First-principles data

1. Co2Sc5 (space group C2/c): r2SCAN with the coupling to phonons r2SCAN electronic specific heat coefficient γ, including any spin-orbit correction 33.94 mJ/(mol K²)
2. Ca3AgAu2In3 (space group P-62m): r2SCAN B0 59 GPa
3. SnCo2Fe2 (space group R-3m): LDA V/N 12.0 Å^3/atom
4. TiLa6Ge2S14 (space group P3): r2SCAN total magnetic moment per atom 0.00 Bohr magnetons per atom
5. Li8Te3SeO16 (space group P2): SCAN mixing enthalpy with respect to P4122 Li2TeO4 and P4122 Li2SeO4 4.978 meV per atom
6. Li3NpSb2Se6 (space group C2/m), 237Np Mössbauer spectrum: r2SCAN isomer shift at Np nuclei (NpAl2 standard) 23 mm/s
7. Be2MgP2 (space group P-3m1), CB electrons: r2SCAN + SOC peak thermoelectric power factor per relaxation time at 300 K 4.9 ×10¹⁰ W/(m K² s), peak thermoelectric power factor per relaxation time at 600 K 14 ×10¹⁰ W/(m K² s), peak thermoelectric power factor per relaxation time at 900 K 38 ×10¹⁰ W/(m K² s)
8. ThCrS3 (space group Pnma): HSE06 (remark: not the ground state) highest spin moment of any atom 3.378 μ_B
9. VAlSc2O6 (space group R3): r2SCAN+U highest lattice vibrational frequency 739 cm-1, highest longitudinal-optic mode frequency at the Brillouin zone centre 739 cm-1, mean phonon frequency 395 cm-1, ΘD from the first moment of the phonon DOS 758 K, largest phonon band gap 16 cm-1, zero-point energy 73.5 meV per atom
10. SnPaCl6 (space group R-3): r2SCAN+rVV10 electron effective mass m* 3.10 m_0
11. MoMnGe (space group P-62m): PET-OMat-S (machine-learned potential) (remark: doubtful: it relaxed to a cell whose proportions differ from the given one's by over 8%; without LO-TO splitting) maximum zone-center phonon frequency (no LO-TO splitting) 338 cm-1
12. Pd8GaAs2 (space group Immm): r2SCAN single-crystal elastic constant C44 39.8 GPa, single-crystal elastic constant C55 66.5 GPa, single-crystal elastic constant C66 53.2 GPa
13. CaPd6As4 (space group P-6m2): r2SCAN Ca 3d contribution to N(EF) in states per eV per Ca atom 0.28, Pd 4d contribution to N(EF) in states per eV per Pd atom 0.41, As 4s contribution to N(EF) in states per eV per As atom 0.092, As 4p contribution to N(EF) in states per eV per As atom 0.56
14. elpasolite InNaK2F6: r2SCAN V/N 15.6 Å^3/atom
15. RhNi8Co4 (space group C2/m): r2SCAN dNN(Co–Co) 2.44 Å, Co–Ni nearest-neighbor distance 2.44 Å, dNN(Ni–Ni) 2.46 Å, Ni–Rh nearest-neighbor distance 2.50 Å
16. IrUSi2 (space group Immm): PBEsol total magnetic moment per atom 0.37 Bohr magnetons per atom
17. PaHgPbBr6 (space group P-31c): r2SCAN+rVV10 width of the fully spin-polarized energy window below the VBM 0.57 eV, conduction band edge splitting ΔEc between spin channels 0.36 eV
18. LaAgMgTe3 (space group P21/m): HSE06 calculated band-gap energy 1.11 eV
19. Ru2FeAl (space group Fm-3m), +0.8% biaxial strain in the (110) plane: LDA (remark: not the ground state) total magnetic moment per atom 0.71 Bohr magnetons per atom
20. IrCuGa2 (space group Cmme): r2SCAN ρ 12.08 g/cm3, formation energy with respect to competing phases 13 meV per atom, cohesive energy Ec 4.53 eV per atom, density of states at the Fermi energy 0.10 per eV per atom
21. carbon dioxide (space group C2), -3% biaxial strain in the (001) plane, other dimensions held: r2SCAN (remark: without LO-TO splitting) maximum zone-center phonon frequency (no LO-TO splitting) 1375 cm-1; vs experimental value: CO2 (alpha-CO2 (cubic), Pa-3): highest zone-centre phonon = 2344 cm⁻¹ (film, 65 K, infrared transmission spectroscopy)
22. Sn4GeSe5 (space group I4): r2SCAN hole conductivity effective mass (directional harmonic mean) 0.251 m_0
23. WTa2Zr (space group P4/mmm): r2SCAN ab-plane electron-phonon resistivity at 300 K 33.10 μΩ-cm, phonon-limited resistivity along the c axis at 300 K 58.91 μΩ-cm, λe-ph 1.511, electron MFP at 300 K 2.078 nm
24. bcc Ta(110) deposited on orthorhombic Ca2Ga2O5(110): r2SCAN+rVV10 (remark: this method failed a lab check: work of separation) ideal work of separation (W_sep) 1.75 J/m2